First electron affinity
- xenon (Xe): no stable anion
- cesium (Cs): 0.47 eV
- barium (Ba): 0.14 eV
- lanthanum (La): 0.56 eV
- cerium (Ce): 0.60 eV
- praseodymium (Pr): 0.11 eV